- Bi₄O₇ (P-1): r2SCANh computed smallest direct gap 2.40 eV, bandgap calculated with spin–orbit coupling (SOC) 2.24 eV, volumetric mass density 9.22 g cm⁻³, formation energy with respect to competing phases -10 meV atom⁻¹ [expt.: band gap = 1.82 eV (powder, UV-vis diffuse reflectance), band gap = 1.89 eV (optical gap quoted from earlier work)]